Computed values

Task: estimate the r2SCAN result for Ga$_{4}$In$_{5}$ (C2/m, No. 12).
Answer: bulk elastic modulus 46 GPa

Q: What does B3LYP give for orthorhombic SnAg$_{8}$Se$_{6}$ (remark: it relaxed far from the starting structure)?
A: The calculated smallest direct band-gap energy E$_{g}$,dir is 1.17 eV.
Measurements on it find an optical gap of 0.83 eV (β', 295 K, absorption edge).

Task: estimate the PBEsol result for lithium hexahydridoplatinate(IV) (Li$_{2}$PtH$_{6}$) (Fm$\bar{3}$m, No. 225) (under biaxial strain of +3.6% in the (001) plane).
Answer: lowest optical phonon frequency at Γ (imaginary shown as negative) 136.0 cm-1, direction-averaged optical dielectric constant 4.283, n$_{∞}$ (orientational average) 2.070 and birefringence (n$_{e}$ − n$_{o}$) 0.000

Task: estimate the r2SCAN result for Ga$_{2}$B$_{4}$As$_{3}$Bi$_{3}$ (P3m1, No. 156) (remark: without LO-TO splitting).
Answer: ω$_{max}$(Γ) 640 cm-1

Task: estimate the PET-OMAD-S (machine-learned potential) result for BiIn$_{2}$Sb (P$\bar{4}$m2, No. 115).
Answer: bulk elastic modulus 36 GPa

Q: What does r2SCAN+rVV10 with HSE06 band edges give for Mg-site Li in CaAl2Si2-type Mg$_{2}$BaAs$_{2}$ (P$\bar{3}$m1, No. 164) (optimal growth conditions for forming the defect) (remark: further charges may be stable)?
A: The defect formation energy at the valence band maximum (q = 0) is 0.92 eV and the defect formation energy at the valence band maximum (q = -1) is 1.08 eV.

Q: What does r2SCAN give for Al$_{3}$Pd$_{4}$Zr$_{2}$ (C2/m, No. 12)?
A: The mean Bader charge on zirconium atoms is 1.65 e, the mean Bader charge on palladium atoms is -1.71 e and the mean Bader charge on aluminum atoms is 1.18 e.

Task: estimate the r2SCAN result for CaIr4Sn6 (I-42m).
Answer: shear modulus μ 63.8 GPa, Young's modulus E 165 GPa, Poisson ratio 0.29, calculated density 10.7 g cm⁻³, K 132 GPa and universal anisotropy index A^U 0.62

Task: estimate the r2SCAN result for Pd$_{8}$TiMg$_{2}$ (C2/m, No. 12).
Answer: principal EFG component V$_{zz}$ at the Mg site -0.44 ×10²¹ V/m², asymmetry parameter η of the Mg EFG tensor 0.52, absolute value of eQV_zz/h at the magnesium nucleus 2.13 MHz, highest NQR transition frequency for Mg 0.610 MHz, principal EFG component V$_{zz}$ at the Ti site 0.95 ×10²¹ V/m² and asymmetry parameter η of the Ti EFG tensor 0.20

Q: What does r2SCAN+rVV10 give for ScLaBa$_{3}$S$_{6}$ (R$\bar{3}$c, No. 167) (at a temperature of 600 K)?
A: The 100 × F$_{cubic}$/F$_{harmonic}$ at classical thermal displacements is 23, the 100 × τ$_{4ph}$⁻¹/τ$_{total}$⁻¹ for heat-carrying modes is 7 and the 100 × κ$_{C}$/(κ$_{P}$ + κ$_{C}$) is 22.

Q: What does r2SCAN give for CdCu$_{2}$GeSe$_{3}$S (Cm, No. 8) (remark: signs depend on the cell's orientation)?
A: The piezoelectric tensor component e$_{31}$ is -0.01 C/m2, the piezoelectric tensor component e$_{32}$ is 0.13 C/m2, the piezoelectric tensor component e$_{33}$ is 0.06 C/m2 and the piezoelectric tensor component e$_{35}$ is 0.00 C/m2.

Task: estimate the r2SCAN result for EuAl3(BO3)4 (C2) (at 600 K).
Answer: lattice heat conductivity 3.2 W/(m·K), phonon thermal conductivity of the isotopically pure crystal 3.2 W/(m·K), phonon thermal conductivity for a grain size of 100 nm 3.0 W/(m·K), phonon thermal diffusivity D$_{ph}$ 0.84 mm²/s, volumetric heat capacity at constant volume 3.78 MJ/(m³ K) and heat-capacity-weighted anharmonic phonon linewidth as a percentage of frequency 3.0

Q: What does r2SCAN give for Zn$_{2}$Ni (Cmcm, No. 63)?
A: The colour parameter L* is 75, the CIELAB a* is 6, the b* is 5 and the CIELAB chroma is 7.

Task: estimate the r2SCAN+rVV10 result for C$_{8}$H$_{15}$B$_{9}$O$_{2}$Ru (P2$_{1}$, No. 4).
Answer: nearest-neighbour H–C distance 1.08 Å, nearest-neighbour C–O distance 1.14 Å, nearest-neighbour H–B distance 1.18 Å, minimum C–C interatomic distance 1.39 Å and nearest-neighbour Ru–C distance 1.89 Å

Task: estimate the r2SCAN+U+rVV10 result for Mn$_{2}$PbRbCl$_{8}$ (P$\bar{3}$, No. 147).
Answer: E$_{hull}$ 123 meV per atom, calculated density 3.37 g cm⁻³ and SOC-corrected formation energy -1.441 eV/atom

Task: estimate the r2SCAN with hybrid band edges result for amorphous Ti$_{0.6}$Mg$_{0.4}$O$_{1.6}$ on top of GaN (remark: a learned potential made the glass; this method failed a lab check: barrier for electrons).
Answer: conduction band offset (barrier for electrons) 0.917 eV

Q: What does r2SCAN give for BiRbP$_{4}$O$_{12}$ (C2/c, No. 15)?
A: The E$_{hull}$ is 0.0 meV per atom, the cohesive energy is 5.07 eV/atom, the calculated density is 4.11 g cm⁻³ and the SOC-corrected formation energy is -2.219 eV/atom.

Q: What does r2SCAN give for Pt3Cu12Au (P4/mmm)?
A: The reflectance at a wavelength of 450 nm is 58 %, the reflectance at a wavelength of 550 nm is 63 %, the reflectance at a wavelength of 633 nm is 68 % and the reflectance at a wavelength of 650 nm is 68 %.

Task: estimate the r2SCAN+rVV10 with HSE06 band edges result for Pnma YCrO3(100) on Pnma YFeO3(100).
Answer: band offset VBM(YCrO$_{3}$) − VBM(YFeO$_{3}$) 0.333 eV and band offset CBM(YCrO$_{3}$) − CBM(YFeO$_{3}$) 1.14 eV

Task: estimate the r2SCAN result for NiRhIr6 (P4/mmm).
Answer: minimum Ir–Ir interatomic distance 2.68 Å, nearest-neighbour Ni–Ir distance 2.68 Å and nearest-neighbour Rh–Ir distance 2.70 Å

Q: What does r2SCAN+U give for Y2MgVO6 (P21/c)?
A: The Y-projected ⟨ω$_{ph}$⟩ is 178 cm-1, the Mg-projected ⟨ω$_{ph}$⟩ is 357 cm-1, the V-projected ⟨ω$_{ph}$⟩ is 325 cm-1 and the O-projected ⟨ω$_{ph}$⟩ is 428 cm-1.

Task: estimate the HSE06 result for YbCdO$_{2}$H$_{2}$Br$_{2}$ (P3m1, No. 156).
Answer: calculated energy band gap 0.36 eV

Task: estimate the r2SCAN result for ferrous sulfide (FeS) (P$\bar{6}$m2, No. 187) (remark: not the ground state).
Answer: total magnetic moment per atom 1.93 μB/atom

Task: estimate the r2SCAN result for GaCa$_{4}$Si$_{3}$ (Pmm2, No. 25).
Answer: DOS at the Fermi level 0.22 per eV per atom

Q: What does OFR2 give for PdNbS$_{2}$ (P$\bar{6}$m2, No. 187)?
A: The density of states N(E) averaged over approximately E$_{F}$ ± 0.2 eV is 0.511 states/eV per atom and the average electron speed at the Fermi level is 3.461 10⁵ m/s.

Task: estimate the r2SCAN shifted to the HSE06 gap result for RbSr2IrO5 (Immm).
Answer: static index of refraction (electronic only) 2.86, electronic dielectric constant 8.20, optical birefringence (λ → ∞) 1.640, Δn(589 nm) 2.186, direct absorption onset at α = 1 μm⁻¹ 1.37 eV and calculated absorption edge offset above E$_{g}$ 0.01 eV

Task: estimate the HSE06 result for a neutral vacancy on the Cs sublattice (7-fold site) in Cs$_{2}$Se$_{2}$O$_{5}$ (P1, No. 1) (27-atom supercell).
Answer: calculated widest gap in the density of states around E$_{F}$ 4.273 eV, calculated HOMO-LUMO energy gap ΔE$_{HL}$ 0.176 eV, cell spin magnetic moment 1 Bohr magnetons and maximum atom-resolved spin moment 0.202 Bohr magnetons

Q: What does r2SCAN give for Ga$_{2}$BaSi$_{2}$ (Cmcm, No. 63)?
A: The ε″ (interband, 0.5 eV) is 20, the ε″ (interband, 0.75 eV) is 9.8, the ε″ (interband, 1 eV) is 9.9, the ε″ (interband, 1.25 eV) is 12, the ε″ (interband, 1.5 eV) is 13 and the ε″ (interband, 2 eV) is 20.

Q: What does r2SCAN+D4 give for 3R-cuprous aluminate (uniaxial strain ε = +1.6% along [11$\bar{2}$0])?
A: The lowest optical phonon frequency at Γ (imaginary shown as negative) is 157.4 cm-1, the direction-averaged optical dielectric constant is 5.234 and the n$_{∞}$ (orientational average) is 2.288.
Experimentally, unstrained CuAlO2 (R-3m) has an electronic permittivity of 5.1 (single crystal, in the basal plane, fit to refractive-index dispersion from interference fringes).

Q: What does B3LYP give for B$_{5}$PAsSb$_{3}$ (R3m, No. 160)?
A: The calculated energy band gap is 1.82 eV.

Q: What does r2SCAN give for FeLuH$_{5}$ (Cmcm, No. 63)?
A: The m$_{e}$*[001] is 0.95 m0, the electron m* (∥ b) is 2.5 m0 and the conduction-band effective mass along a is 3.9 m0.

Q: What does r2SCAN give for VAgAsO$_{6}$ (C2/c, No. 15)?
A: The electron effective mass m* is 1.90 m0.